DFT results

crystal; symmetry; case; experiment; theory; remark; result
tetragonal Au3PdBa2Ge4; P-4m2, no. 115; -; -; r2SCAN; -; "real permittivity ε′ at 633 nm -3.3; ε2 at 633 nm 13"
Ca2Ga2O2Se3; P-3m1; -; -; r2SCAN+rVV10 shifted to the HSE06 gap; -; "zero-frequency electronic refractive index 2.29; optical dielectric constant 5.25; optical constant n at 589 nm 2.40; Δn(λ → ∞) 0.150; double refraction for 589 nm light 0.175; direct optical absorption onset E_onset at 1 μm⁻¹ 2.97 eV"
Rb4NaNp3Se8; R-3m; -; -; r2SCAN+rVV10; -; "magnetization 0.23 T; spin polarisation P(EF) 100 %"
TbAgO2; R-3m; -; -; r2SCAN; -; "mass per unit volume 7.41 g/cm³; energy above the lowest-energy combination of other phases 1 meV/atom"
cubic AuCuMgY; F-43m, no. 216; 197Au Mössbauer effect; -; r2SCAN; -; quadrupole splitting ΔEQ of Au 0.00 mm/s
hexagonal Al3CoMg3Ge2; P-62m, no. 189; -; -; r2SCAN; -; ρλ product along the least favorable axis 45.0 ×10⁻¹⁶ Ω m²
triclinic SbAs3O4F4; P1, no. 1; -; -; HSE06+D3(BJ); -; calculated band-gap energy 5.1 eV
Cu3As0.25Sb0.75Se4; I-42m; random alloy; -; r2SCAN; -; "avg. NN spacing (As–Se) 2.48 Å; avg. NN spacing (Sb–Se) 2.60 Å"
rhombohedral RbICl2; R-3m, no. 166; -; -; PBEsol; -; "elastic stiffness coefficient c13 7.74 GPa; elastic stiffness coefficient c33 15.15 GPa; elastic stiffness coefficient c44 6.98 GPa; Poisson's ratio (Hill) 0.314; aggregate compressional wave velocity VP 2.232 km/s; vt (polycrystal) 1.162 km/s"
tetragonal ZnRu5Ta4(110) slab; P4/mmm, no. 123; 6.7 Å thick film; -; r2SCAN; -; "average nearest-neighbour interatomic distance 2.607 Å; separation of the film's two opposite outermost atomic planes 4.935 Å; shortest interatomic distance 2.538 Å"
Be3(PO4)2·2H2O; C2/c; -; -; HSE06; -; "optical dielectric constant 2.39; n 1.55; optical anisotropy Δn 0.014; below-gap reflectance 0.046; electronic contribution to the polarizability 13.1 Å³ per formula unit"
kermesite (Sb2OS2); P-1; electrons; -; HSE06 + SOC; -; "Seebeck coefficient at 900 K and a carrier concentration of 1e+18 cm⁻³ -632 μV K⁻¹; Seebeck coefficient at 900 K and a carrier concentration of 1e+19 cm⁻³ -434 μV K⁻¹; Seebeck coefficient at 900 K and a carrier concentration of 1e+20 cm⁻³ -236 μV K⁻¹; Seebeck coefficient at 900 K and a carrier concentration of 1e+21 cm⁻³ -41 μV K⁻¹"
triclinic C2H6N2S; P-1, no. 2; -; -; r2SCAN+rVV10; -; "elastic stiffness C11 26.6 GPa; elastic stiffness C12 9.5 GPa; elastic stiffness C13 7.3 GPa; elastic stiffness C22 20.8 GPa; elastic stiffness C23 11.8 GPa; elastic stiffness C33 13.6 GPa"
hexagonal Ga5AgSc3; P-62m, no. 189; -; -; r2SCAN; -; "electron–phonon coupling constant λ 0.83; relative contribution of the three lowest phonon branches to λ 31 %; critical temperature for superconductivity 6.3 K; superconducting critical temperature Tc (anisotropic calculation) 7.9 K; Tc^McMillan 6.7 K; Allen-Dynes superconducting critical temperature 7.0 K"
Al0.69Si0.26B0.05O1.63 glass; -; -; -; r2SCAN+rVV10; a learned potential made the glass; dens. 2.84 g/cm³
monoclinic PdSiP; C2/m, no. 12; -; -; r2SCAN; -; "electric field gradient Vzz at Si -4.02 ×10²¹ V/m²; asymmetry parameter of the electric field gradient at Si 0.66; electric field gradient Vzz at P -2.95 ×10²¹ V/m²; asymmetry parameter of the electric field gradient at P 0.86"
orthorhombic Yb2SrO4; Pnma, no. 62; -; -; r2SCAN; -; "pressure derivative of the band gap -0.7 meV/GPa; calculated dE_g/d ln V 0.09 eV; calculated volume deformation potential of the minimum direct band gap -0.13 eV; volume dependence of the magnetic moment, ∂ln m/∂ln V 0.01; modulus of hydrostatic compression 128 GPa"
Rh(111)/scheelite-type CaWO4(001) interface; -; -; -; r2SCAN+rVV10; -; interfacial separation 1.97 Å
neodymium orthoferrite (FeNdO3); -; (001)-oriented surface, 2 O termination above O, from the bulk band edges; -; HSE06; 4f levels left out; surface electron affinity χ 2.8 eV
hexagonal GaMnLa3S7; P6_3, no. 173; -; -; r2SCAN; -; "vibrational Helmholtz energy A_vib at 50 K 34 meV/atom; vibrational Helmholtz energy A_vib at 100 K 30 meV/atom; vibrational Helmholtz energy A_vib at 200 K 12 meV/atom; vibrational Helmholtz energy A_vib at 298 K -16 meV/atom; vibrational Helmholtz energy A_vib at 600 K -145 meV/atom; vibrational Helmholtz energy A_vib at 1000 K -376 meV/atom"
BaLa3Ag4; P4/mmm; -; -; r2SCAN; -; volume 29 Å^3/atom
In0.5625Al0.1875Ga0.25As/In0.5625Al0.4375As on a (001) InP substrate; -; -; -; HSE06 + SOC; -; "conduction band step from the first layer to the second layer 0.285 eV; valence band step from the second layer to the first layer 0.126 eV; calculated bandgap of the first layer 0.882 eV; calculated bandgap of the second layer 1.29 eV"
amorphous Ti83Ta17 oxide; -; -; -; r2SCAN+rVV10; "a learned potential made the glass; this method failed its lab check; its conductivities tend to be low"; "Allen-Feldman thermal conductivity at 300 K 1.07 W/m-K; 300 K thermal diffusivity 0.411 mm²/s"
orthorhombic Ga9Ni2Mg3; Immm, no. 71; -; -; r2SCAN; -; ρλ product along the least favorable axis 20.5 ×10⁻¹⁶ Ω m²
monoclinic GaRu2La6; C2/m, no. 12; -; -; r2SCAN; -; elastic stiffness C46 1.7 GPa
Y2Ag3SbSe6; C2/m; -; -; r2SCAN; -; "electric field gradient Vzz at Y 1.75 ×10²¹ V/m²; asymmetry parameter of the electric field gradient at Y 0.05; electric field gradient Vzz at Sb 2.47 ×10²¹ V/m²; asymmetry parameter of the electric field gradient at Sb 0.77; size of the Sb NMR quadrupolar coupling CQ 32.4 MHz; highest nuclear quadrupole resonance frequency of antimony 8.91 MHz"
monoclinic Ca6S5; C2/m, no. 12; -; -; r2SCAN+rVV10; -; "1D u_rms(Ca) at 0 K 0.051 Å; 1D u_rms(S) at 0 K 0.052 Å"
H-terminated diamond(100)/Ti2AlC interface; -; -; -; r2SCAN with HSE06 band edges; this method failed its lab check; "Schottky barrier height for electrons 4.89 eV; Schottky barrier height for holes 0.41 eV"
hexagonal GaMn6HfGe5; P6mm, no. 183; -; -; r2SCAN; -; "dNN(Mn–Ge) 2.49 Å; dNN(Ga–Ge) 2.59 Å; dNN(Hf–Ge) 2.75 Å"
cubic CrGe; P2_13, no. 198; +1.5% (001) biaxial strain; -; PBEsol+DMFT; -; "largest paramagnetic-state d-shell local moment at long times 1.452 μ_B; maximum short-time (τ = 0) d-shell moment 2.483 μ_B; quasiparticle mass renormalization 2.891"
F-43m BAs(110) on R3m BaTiO3(11-20); -; -; -; r2SCAN+rVV10; -; "work of separation 1.47 J/m^2; shortest interatomic distance across the interface 1.43 Å; interface dipole (ID) 1.47 eV"
CsCl-type RhGd; -; -; formation enthalpy -144.8 kJ/mol (powder, direct synthesis calorimetry); PET-OMat (a learned potential that was trained on PBE), at its own relaxed structure and not DFT's; -; formation energy from the elements -0.8 eV/atom